Calculated properties

Task: estimate the DFT-HSE06 result for Cs2TiF7 in C2/c, No. 15.
Answer: computed least direct gap 2.01 eV

Task: estimate the DFT-HSE06 result for the ScPd4As2(001) surface in P42/mnm, No. 136 (slab thickness = 8.0 Å) (remark: doubtful: it includes the strain energy of another functional's geometry).
Answer: surface energy 1.2 J/m²

Task: estimate the DFT-r2SCAN result for the YbAg2(101) surface in I4/mmm, No. 139 (outermost layer half a layer of Ag, subsurface Ag).
Answer: work function 4.0 eV

Q: What does DFT-r2SCAN give for PdAuAl2 in P4/mmm, No. 123?
A: The volume is 15 Å³ per atom.

Q: What does r2SCAN+rVV10 give for CsCeSeF2 in Cmcm, No. 63?
A: The magnetisation is 0.088 T and the spin polarisation at Fermi level is 97 %.

Task: estimate the optPBE-vdW result for In3GaP2Sb2 in Pmm2, No. 25 (remark: without LO-TO splitting).
Answer: highest zone-center phonon 284 cm⁻¹

Task: estimate the MACE-MPA-0 (machine-learned potential) result for LaAlP2O6 in R-3m.
Answer: formation energy -2.6 eV per atom

Q: What does DFT-r2SCAN give for Lu2Co3Ni in P4332, No. 212?
A: The density is 11.09 g/cm³, the cohesive energy is 4.83 eV/atom and the states at Fermi level is 0.611 per eV per atom.

Q: What does DFT-r2SCAN give for Zr2Cu3Ga4 in Cmce, No. 64?
A: The mean Bader charge (Zr) is 1.41 e, the mean Bader charge (Cu) is -0.48 e and the mean Bader charge (Ga) is -0.34 e.

Q: What does DFT-r2SCAN give for CeNi2Al5 in Immm?
A: The reflectance (450 nm) is 53 %, the reflectance (550 nm) is 54 %, the reflectance (633 nm) is 54 % and the reflectance (650 nm) is 54 %.

Q: What does DFT-r2SCAN give for Mg2AgAl in Amm2, No. 38?
A: The field gradient Vzz (Ag) is 3.87 ×10²¹ V/m², the field gradient's asymmetry (Ag) is 0.95, the field gradient Vzz (Al) is 2.17 ×10²¹ V/m², the field gradient's asymmetry (Al) is 0.27, the quadrupole coupling size (Al) is 7.70 MHz and the highest NQR line (Al) is 2.28 MHz.

Task: estimate the r2SCAN+U result for K2Cu3P4O12F4 in P21/c, No. 14.
Answer: field gradient Vzz (K) 1.10 ×10²¹ V/m², field gradient's asymmetry (K) 0.97, quadrupole coupling size (K) 1.60 MHz and highest NQR line (K) 0.916 MHz

Q: What does DFT-r2SCAN give for CaAg12 in I4/mmm?
A: The bulk modulus is 87 GPa.

Q: What does PET-OMAD-S (machine-learned potential) give for LaCuSi2 in R-3m, No. 166?
A: The formation energy is -0.5 eV per atom.

Task: estimate the B3LYP result for InGa3AlP5 in R3m, No. 160.
Answer: computed smallest direct gap 2.054 eV

Task: estimate the DFT-r2SCAN result for HfNiAl in P-62m, No. 189.
Answer: permittivity at 633 nm (ε1) 8.0 and permittivity at 633 nm (ε2) 29

Task: estimate the DFT-r2SCAN result for SrCu2O2 in I41/amd.
Answer: mean phonon frequency (Sr) 126 cm-1, mean phonon frequency (Cu) 161 cm-1 and mean phonon frequency (O) 399 cm-1

Task: estimate the DFT-r2SCAN result for a neutral Li vacancy in Li4Al3Ge3O12I in P-43n, No. 218 (Li-rich regime).
Answer: unrelaxed formation energy 5.35 eV

Task: estimate the rVV10 result for Hf2SSe2Te in P3m1, No. 156.
Answer: formation energy -1.2 eV per atom

Task: estimate the r2SCAN+U result for Ca3Y9Al18CrSiO48 in P1, No. 1.
Answer: volume 11 Å³ per atom

Q: What does r2SCAN and r2SCAN+rVV10 give for BaAu2SnSeS3 in P1, No. 1 (remark: signs depend on the cell's orientation)?
A: The Pockels coefficient (r12) is -0.82 pm/V, the Pockels coefficient (r61) is -0.66 pm/V, the Pockels coefficient (r63) is -0.64 pm/V, the Pockels coefficient (r41) is 0.58 pm/V, the Pockels coefficient (r51) is -0.26 pm/V and the Pockels coefficient (r42) is 0.08 pm/V.

Q: What does DFT-r2SCAN give for La4AgGa in P4/mcc?
A: The field gradient Vzz (Ga) is 7.47 ×10²¹ V/m², the field gradient's asymmetry (Ga) is 0.00, the quadrupole coupling size (Ga) is 30.9 MHz and the highest NQR line (Ga) is 15.4 MHz.

Task: estimate the DFT-HSE06 result for Ba2SnN2 in Cmce, No. 64.
Answer: computed band gap 0.0 eV

Q: What does DFT-HSE06 give for GaAs (remark: doubtful: it includes the strain energy of another functional's geometry)?
A: The formation energy is -0.5 eV per atom.
In the lab, it shows a formation enthalpy of -87.8 kJ/mol (at 298 K, by tin solution calorimetry).

Task: estimate the HSEsol+SOC result for the Ir2PdSi2(100) surface in P4/mbm, No. 127 (slab thickness = 17.5 Å).
Answer: work function 5.1 eV

Task: estimate the DFT-HSE06 result for the F-Ga pair (F(i)–Ga(Zr)) in monoclinic ZrO2.
Answer: net spin moment (charge 0) 0 μB and net spin moment (charge -2) 0 μB

Q: What does DFT-HSE06 give for F vacancy in SrNiF6 in R-3m?
A: The transition level above valence band (+1/0) is 1.03 eV and the transition level below conduction band (+1/0) is 2.91 eV.

Task: estimate the DFT-r2SCAN result for Ba2B2O5 in P-1.
Answer: electron density of states mass 0.56 m_e, effective density of conduction states at 300 K 1.1e+19 per cm³, distance to the next conduction band 0.73 eV, hole mass 5.2 m_e, hole density of states mass 6.8 m_e and effective density of valence states at 300 K 4.5e+20 per cm³

Task: estimate the DFT-HSE06 result for La3In3Se2S4 in P1, No. 1 (cell parameters taken from Y3In3Se2S4).
Answer: computed smallest direct gap 1.401 eV

Q: What does HSE06+SOC give for p-type carriers in As2SeS2 in P21/c, No. 14?
A: The Seebeck coefficient at 300 K (doping 1e+18 per cm³) is 567 μV/K, the Seebeck coefficient at 300 K (doping 1e+19 per cm³) is 370 μV/K, the Seebeck coefficient at 300 K (doping 1e+20 per cm³) is 184 μV/K and the Seebeck coefficient at 300 K (doping 1e+21 per cm³) is 55 μV/K.

Q: What does r2SCAN+rVV10 give for La3GaP in C2/m, No. 12?
A: The plasma frequency is 1.38 eV, the rms Fermi velocity is 1.77 ×10⁵ m/s, the resistivity times mean free path is 49.5 ×10⁻¹⁶ Ω m², the lowest plasma frequency is 0.97 eV, the highest plasma frequency is 1.93 eV and the resistivity times mean free path along best axis is 27.0 ×10⁻¹⁶ Ω m².

Task: estimate the r2SCAN+rVV10 shifted to the HSE06 gap result for Cs3LiPu2S6 in C2/m, No. 12.
Answer: computed onset above band gap 0.18 eV, onset of direct absorption at 10 per μm 2.07 eV, direct absorption at 589 nm 11 per μm and efficiency of an ideal solar cell 0.5 μm thick by direct absorption 22.0 %